DFT results

formula & symmetry & case & method & volume [Å³ per atom] & experiment \\
\hline
HfZr$_3$SnO$_{10}$ & R3m & - & r2SCAN meta-GGA & 10.9 & - \\
HfZrV$_2$C$_2$N$_2$ & C2/m & - & r2SCAN meta-GGA & 10.8 & - \\
Li$_7$Mo$_{12}$S$_{16}$ & P1 & - & r2SCAN meta-GGA & 16.9 & - \\
CaZrO$_3$ & I4/mcm & - & DFT (PBEsol) & 13.0 & CaZrO3 (Pm-3m): volume 12.99 Å³/atom (diffraction) \\
KNa$_3$C$_4$N$_4$ & Fmm2 & - & r2SCAN meta-GGA & 17.4 & - \\
Sr$_2$PdPt$_3$Al$_4$ & P$\bar{4}$m2 & - & r2SCAN meta-GGA & 19.8 & - \\
Cs$_2$Ca$_2$H$_2$Cl$_3$F & Fmmm & - & r2SCAN meta-GGA & 25.5 & - \\
Sc2CH2 & P-3m1 & +0.5% biaxial strain in the (0001) plane & DFT (PBEsol) & 10.6 & - \\
BaCuInSi$_2$ & I$\bar{4}$m2 & - & r2SCAN meta-GGA & 21.7 & - \\
CaGaP & Pnma & - & r2SCAN meta-GGA & 21.7 & - \\
V5Mn4Rh & P4/mmm & - & r2SCAN meta-GGA & 13.4 & - \\
Ga$_3$AlP$_3$As & Amm2 & - & DFT-LDA & 20.3 & - \\
LuAuOS & Cmme & - & r2SCAN meta-GGA & 17.1 & - \\
pyrochlore-type In$_2$Si$_2$O$_7$ & - & - & OFR2 & 9.6 & In2Si2O7 (C2/m): volume 11.89 Å³/atom (300 K, diffraction) \\
BaPt$_2$Zn$_2$ & I4/mmm & 3 GPa & vdW-DF3-opt2 & 20.2 & - \\
CsPBr$_3$ & P$\bar{1}$ & - & r2SCAN+rVV10 & 34.9 & - \\